- Sr8In4Cu3N5 (Immm, 40 atoms per cell, diffraction): cell volume V (lab-measured) 897.1 Å³, or 22.43 Å³ per atom
- V (Im-3m, 2 atoms per cell, diffraction): cell volume V (lab-measured) 27.73 Å³, or 13.86 Å³ per atom
- SmOF (Pnma, Z = 4, single crystal, single-crystal X-ray diffraction): cell volume V (lab-measured) 162.3 Å³, or 13.52 Å³ per atom
- CoTi (bcc, Pm-3m, 2 atoms per cell, 298 K): cell volume V (lab-measured) 26.84 Å³, or 13.42 Å³ per atom
- N2H12CuC5O4 (P-1, 48 atoms per cell, 123 K, diffraction): cell volume V (lab-measured) 411.4 Å³, or 8.57 Å³ per atom
- NdZn11 (I41/amd, Z = 4, diffraction): cell volume V (lab-measured) 771.2 Å³, or 16.07 Å³ per atom
- C6H6ON2 (P21/c, 60 atoms per cell, 173 K, diffraction): cell volume V (lab-measured) 579.5 Å³, or 9.66 Å³ per atom
- LuFe4Al8 (CeMn4Al8 type, I4/mmm, Z = 2): cell volume V (lab-measured) 376 Å³, or 14.46 Å³ per atom
- CuAlTe2 (I-42d, 16 atoms per cell, experimental value quoted from Hahn et al.): cell volume V (lab-measured) 418.4 Å³, or 26.15 Å³ per atom
- CsI (CsCl type, Pm-3m, 2 atoms per cell, X-ray diffraction): cell volume V (lab-measured) 96.07 Å³, or 48.04 Å³ per atom
- Ba3(VO4)2 (R-3m, hexagonal axes, 39 atoms per cell, powder X-ray diffraction): cell volume V (lab-measured) 617.7 Å³, or 15.84 Å³ per atom
- CeP2N2O8 (Imma, 52 atoms per cell, diffraction): cell volume V (lab-measured) 841.3 Å³, or 16.18 Å³ per atom
- AlP2H10CN2O6F (Cmcm, Z = 4, 153 K, diffraction): cell volume V (lab-measured) 872.6 Å³, or 9.48 Å³ per atom
- La3Si6N11 (P4bm, Z = 2): cell volume V (lab-measured) 502.2 Å³, or 12.55 Å³ per atom
- Sr3CePC3O13 (R3m, hexagonal axes, Z = 3, diffraction): cell volume V (lab-measured) 811.4 Å³, or 12.88 Å³ per atom
- DyPdBi (F-43m, 12 atoms per cell, 300 K, powder X-ray diffraction): cell volume V (lab-measured) 292 Å³, or 24.33 Å³ per atom
- CuAlTe2 (chalcopyrite, I-42d, 16 atoms per cell, 300 K, X-ray powder diffraction): cell volume V (lab-measured) 432.5 Å³, or 27.03 Å³ per atom
- CeRuSi3 (tetragonal BaNiSn3 type, I4mm, 10 atoms per cell, powder X-ray diffraction): cell volume V (lab-measured) 175.9 Å³, or 17.59 Å³ per atom
- Co2SiO4 (γ (spinel), Fd-3m, Z = 8, 300 K, X-ray diffraction): cell volume V (lab-measured) 539 Å³, or 9.62 Å³ per atom
- EuMg5 (P63/mmc, 36 atoms per cell, diffraction): cell volume V (lab-measured) 1010 Å³, or 28.07 Å³ per atom
- KPrTe4 (P4/nbm, Z = 2, diffraction): cell volume V (lab-measured) 418.7 Å³, or 34.89 Å³ per atom
- CdC12O2N10H12 (P21/c, 74 atoms per cell, 296 K, diffraction): cell volume V (lab-measured) 731 Å³, or 9.88 Å³ per atom
- Co3Mo3N (Fd-3m, Z = 16, synchrotron powder X-ray diffraction): cell volume V (lab-measured) 1341 Å³, or 11.97 Å³ per atom
- LaIr3B2 (P6/mmm, 6 atoms per cell, 300 K, powder XRD): cell volume V (lab-measured) 82.96 Å³, or 13.83 Å³ per atom
- Zr6RuBi2 (hexagonal Zr6CoAl2-type, P-62m, 9 atoms per cell, 300 K, powder XRD): cell volume V (lab-measured) 200.1 Å³, or 22.23 Å³ per atom
- Ca(InP)2 (P63/mmc, Z = 2, single crystal, 90 K, single-crystal X-ray diffraction): cell volume V (lab-measured) 243.9 Å³, or 24.39 Å³ per atom
- Al4Bi2O9 (Pbam, 30 atoms per cell, diffraction): cell volume V (lab-measured) 357.2 Å³, or 11.91 Å³ per atom
- KNO3 (calcite type, R-3c, hexagonal axes, Z = 6, 401 K): cell volume V (lab-measured) 491 Å³, or 16.37 Å³ per atom
- Ce11O20 (P-1, Z = 1, diffraction): cell volume V (lab-measured) 457.1 Å³, or 14.75 Å³ per atom
- Tl (P63/mmc, 2 atoms per cell, diffraction): cell volume V (lab-measured) 56.82 Å³, or 28.41 Å³ per atom
- Ba5Ta4O15 (P-3m1, Z = 1, diffraction): cell volume V (lab-measured) 341.5 Å³, or 14.23 Å³ per atom
- Li5B7O12.5Cl (alloy, boracite type, F23, 204 atoms per cell): cell volume V (lab-measured) 1787 Å³, or 8.76 Å³ per atom